DFT results

Calculations on ordered Ta0.5Nb0.5Fe (Fm-3m, No. 225) with r2SCAN yield a V/N of 14.5 Å³/atom. With vdW-DF3-opt2, we obtain for MoSe2 (P-6m2, No. 187) a V/N of 22.3 Å³/atom. Calculations on NaLiO (F-43m, No. 216) with PBEsol yield a V/N of 11.4 Å³/atom. With r2SCAN+rVV10, we obtain for BaLa5Te8 (I-4) a V/N of 33.2 Å³/atom. Calculations on TiCuAs2 (P4/nmm) with r2SCAN yield a V/N of 15.6 Å³/atom. Calculations on L12 ScIr3 (Pm-3m) with r2SCAN yield a V/N of 15.0 Å³/atom. Calculations on ScAl (Pbam, No. 55) with r2SCAN yield a V/N of 19.4 Å³/atom. Calculations on Sn2HfPbO6 (R3, No. 146) with rev-vdW-DF2 yield a V/N of 17.8 Å³/atom. Calculations on ordered Mg0.75Zn0.25Pt (I4/mmm, No. 139) with HSE06 yield a V/N of 15.1 Å³/atom. Calculations on LaBiTc2O10 (P1, No. 1) with r2SCAN yield a V/N of 15.7 Å³/atom. With r2SCAN, we obtain for CaMgCu (P21/c) a V/N of 23.0 Å³/atom. Calculations on CaIn2PbBr6 (R3, No. 146) with TPSS yield a V/N of 37.8 Å³/atom. With HSE06, we obtain for Au3Hg2In3Te8 (P-4, No. 81) a V/N of 33.8 Å³/atom. When BN (P63/mmc) is measured, the volume is 9.04 Å³/atom (diffraction). With rVV10, we obtain for h-BN (P6_3/mmc, No. 194) a V/N of 9.1 Å³/atom. Calculations on SrPbZn2O2S2 (P3m1, No. 156) with r2SCAN+rVV10 yield a V/N of 19.1 Å³/atom. Calculations on B2PN (Pm, No. 6) with r2SCAN+rVV10 yield a V/N of 12.5 Å³/atom.